(110) GaAs surface | band alignment in G0W0 (on r2SCAN's bands) | surface G₀W₀ ionisation potential (IP): 5.74 eV | EA (G0W0, most stable surface): 4.17 eV; vs experiment: surface ionisation energy = 5.5 eV (zinc blende, single crystal, (110) face, cleaved in UHV), surface electron affinity = 4.07 eV (single crystal, (110) face, photoelectric threshold minus gap)
Pb2GeSiO6 (No. 11) | r2SCAN | mass density: 6.44 g/cm^3 | energy above the convex hull of competing phases: 38 meV atom⁻¹ | cohesion energy: 5.09 eV/atom
CuAu-ordered InGaSb2, 1 + 1 superlattice | PBE (remark: doubtful) | VRH shear modulus G: 20.54 GPa | VRH Young's modulus: 52.64 GPa | Poisson's ratio (Hill): 0.282 | empirically predicted hardness HV: 3.101 GPa | aggregate compressional wave velocity VP: 3.553 km/s | polycrystalline shear wave velocity: 1.959 km/s
Li2BeF4 (No. 63) | r2SCAN+rVV10 | formation enthalpy: -3.30 eV/atom; vs experiment: Li2BeF4 (R-3): formation enthalpy = -2274 kJ/mol, or -3.367 eV/atom (298 K)
TlCuHgSe2 (No. 62) | HSE06 | calculated direct band gap: 0.93 eV
CaY2Te4 (No. 164), no spin | r2SCAN+rVV10 | average volume per atom: 34.0 A^3/atom
Ti8Si7Ge (No. 12), neutral Va_Ti center (site 3 of 3), 32-atom cell, from the pure elements | PBEsol | E_f: 1.72 eV
Rb2SrSb2O7 (No. 139) | r2SCAN | average volume per atom: 14.9 A^3/atom
(110) γ-MgH2 surface | r2SCAN | specific surface energy: 0.65 J/m²
CaPtSi3 (No. 107) | the RPA on formation and cohesion (on PBEsol's orbitals) | formation energy in the random phase approximation: -0.60 eV/atom
HfTaNb2C4 (No. 65), at 4.5 GPa | r2SCAN | average volume per atom: 11.3 A^3/atom
AuPd2In (No. 164) | PBEsol | bulk elastic modulus: 146 GPa
ScCuSn (No. 160) | PBE | mass density: 6.36 g/cm^3 | energy above the convex hull of competing phases: 12 meV atom⁻¹ | cohesion energy: 4.14 eV/atom | DOS at EF: 0.18 per eV per atom
Ru2CuAl (No. 119) | r2SCAN | orientation-averaged ρλ product: 9.254 10⁻¹⁶ Ω m² | (ρλ)_ab: 8.706 10⁻¹⁶ Ω m² | ρ0λ along c: 10.59 10⁻¹⁶ Ω m² | Poisson's ratio (Hill): 0.363 | aggregate compressional wave velocity VP: 5.843 km/s | polycrystalline shear wave velocity: 2.708 km/s
ε-ZrH2, at 10 GPa | PBEsol | average volume per atom: 8.4 A^3/atom; vs experiment: ZrH2 (I4/mmm) at ambient pressure: volume = 9.09 Å³/atom (diffraction)
CuMn2F6 (P21/c) | a study of an altermagnet's splitting in HSE06 (with r2SCAN's k-mesh correction) | HSE06 mean altermagnetic band splitting: 0.064 eV
HAlO2 (Pmn21), +3% biaxial strain in the (001) plane, other dimensions held | MACE-MPA-0 (machine-learned potential) | strain energy per atom: 15.30 meV atom⁻¹ | average in-plane normal stress (+ tensile, − compressive): 10.50 GPa
HfNbCN (P3m1) | PET-MAD-S 1.6 (machine-learned potential) | softest optical mode frequency at q = 0 (negative if unstable): 156.5 1/cm
In5GaAl2P6As2 (No. 8) | HSE06@PBE | calculated band gap: 1.07 eV
Li4PdN2 (No. 71) | r2SCAN | modulus of elasticity in shear: 28 GPa | elastic modulus (E): 71 GPa
CsSnF3 (Pm-3m) | r2SCAN | magnetization M: 0.00 μB per atom
KAu2Br3 (No. 63) | HSE06@PBE | calculated direct gap Eg,dir: 3.510 eV
ZnTe | GW (G0W0@PBE) | calculated band gap: 2.27 eV; vs experiment: band gap = 2.26 eV (bulk)
MnAlSi (No. 43) | time-dependent LDA | main peak position of the TDDFT energy-loss function: 20.1 eV
Ga2AlN3 (No. 156), +2% biaxial strain in the (0001) plane, other dimensions held | PBEsol | mean nearest-neighbor separation: 1.939 Å | shortest Al–neighbor distance in the first coordination shell: 1.901 Å | largest Al–ligand distance in the first coordination shell: 1.945 Å
Hf8Fe11Co4Zn (C2/m) | r2SCAN | average volume per atom: 14.4 A^3/atom
Al2PAs (No. 115), +1% biaxial strain in the (001) plane | PET-MAD-S 1.6 (machine-learned potential) | average volume per atom: 21.9 A^3/atom
SrZnOS (No. 186) | r2SCAN | calculated band gap: 3.11 eV
SrGeS2 (No. 14) | r2SCANh | average volume per atom: 24.9 A^3/atom
PtBe2 (No. 70), compare: mixture | RPBE against the same mixture | energy above the competing-phase mixture (RPBE): -29 meV atom⁻¹
RuMoN (No. 119) | PET-OMAD-S (machine-learned potential) | average volume per atom: 11.5 A^3/atom
Li5Pt3Sb3 (No. 119) | PBEsol | mass density: 9.05 g/cm^3 | DOS at EF: 0.35 per eV per atom